Calculated properties

* ruthenium dioxide (RuO₂) in P2₁/c, no. 14: r2SCAN meta-GGA atomic volume 10.2 Å3/atom [measured: RuO2 (P42/mnm): volume 10.46 Å³/atom (diffraction)]
* germanium difluoride (GeF₂) in P2₁2₁2₁, no. 19: r2SCAN meta-GGA bulk modulus 13 GPa
* Al₂Ni₆Tm₃ in Im3̄m, no. 229: r2SCAN meta-GGA (remark: 4f levels left out) calculated bandgap energy 0.00 eV
* ordered InAs₀.₇₅P₀.₂₅ in Pmm2, no. 25, C_{P} center: HSE06 hybrid DFT (0/-1) defect level above the top of the valence band 0.02 eV, (0/-1) defect level below the bottom of the conduction band 0.62 eV
* hexagonal dicobalt germanide in P6₃/mmc, no. 194, j: 1.15, double counting: fixed, bands: pbesol, kelvin: 600: PBEsol+DMFT at 600 K with J = 1.15 eV and a fixed double counting magnetic-ion character at the poorer band edge in DMFT, set to 0 if gapless or if a wide band determines the gap 0.00 %
* As₂Ba₂O₈Sr in R3̄m, no. 166: AFQMC on cohesion (against r2SCAN) auxiliary-field quantum Monte Carlo correction to the cohesive energy 0.01 eV/atom
* monoclinic Ga2S3 in Cc, +1.2% biaxial strain in the (001) plane: HSE06 hybrid DFT calculated lowest direct bandgap 2.940 eV [measured: unstrained Ga2S3 (Cc): band gap 2.8 eV]
* AuCaZn₃ in I4mm, no. 107: PET-OMat-S (machine-learned potential) (remark: without LO-TO splitting) maximum zone-center phonon frequency (no LO-TO splitting) 191 cm-1
* B₂Co₂Dy in I4/mmm, no. 139: r2SCAN meta-GGA √⟨u²⟩ per Cartesian component for Dy at 0 K 0.031 angstrom, √⟨u²⟩ per Cartesian component for Co at 0 K 0.035 angstrom, √⟨u²⟩ per Cartesian component for B at 0 K 0.058 angstrom
* AsFe₂NSr in Cmcm, no. 63: r2SCAN meta-GGA electric field gradient (EFG) V_zz at arsenic nuclei -6.02 ×10²¹ V/m², η_Q(As) 0.72, abs(C_Q) for As 45.3 MHz, highest nuclear quadrupole resonance frequency of arsenic 24.5 MHz, electric field gradient (EFG) V_zz at nitrogen nuclei -0.95 ×10²¹ V/m², η_Q(N) 0.06
* C10H4N4S4 in P21/c: rVV10 (remark: doubtful) harmonic average of the effective mass of holes over crystal directions 1.172 m_0
* Br₆Rb₂SnZn in R3̄, no. 148: r2SCAN+rVV10 n-type DOS effective mass 0.64 m_0, conduction-band effective DOS at room temperature 1.3e+19 cm⁻³, energy difference between the first and second conduction bands 2.18 eV, m_h 0.68 m_0, hole DOS effective mass 2.3 m_0, 300 K effective density of valence-band states N_V 8.8e+19 cm⁻³
* Ag₂HgSSnTe₃ in Cm, no. 8, conduction electrons: r2SCAN with spin–orbit coupling (remark: The undoped crystal's own electrons and holes change the coefficient by 10 μV/K or more up to 10¹⁸ per cm³ at 300 K, up to 10¹⁹ at 600 K and up to 10¹⁹ at 900 K, and the second set's often at heavier doping and lower temperature too. Those values hang on the gap, and on giving electrons and holes the same relaxation time. r2SCAN usually makes a gap too narrow. HSE06 gives these bands a gap of 0.43 eV) peak thermoelectric power factor per relaxation time at room temperature 3.8 ×10¹⁰ W/(m K² s), peak thermoelectric power factor per relaxation time at 600 K 13 ×10¹⁰ W/(m K² s), peak thermoelectric power factor per relaxation time at 900 K 26 ×10¹⁰ W/(m K² s)
* Mg₃NP in R3̄c, no. 167: r2SCAN meta-GGA (remark: has imaginary modes; without LO-TO splitting) maximum zone-center phonon frequency (no LO-TO splitting) 562 cm-1
* AgMg2GaS4 in I-42m: PET-OMat-S (machine-learned potential) heat of formation -0.97 eV/atom
* AgGeSrZn₂ in Imm2, no. 44: r2SCAN meta-GGA DOS at the Fermi level 0.32 per eV per atom